Calculated properties

| Formula | Space group | Theory | Volume per atom [Å³/atom] | measured |
|---|---|---|---|---|
| PdIrB | P2_1/m, No. 11 | r²SCAN | 12.5 | PdIrB (Fdd2): volume 12.26 Å³/atom (diffraction) |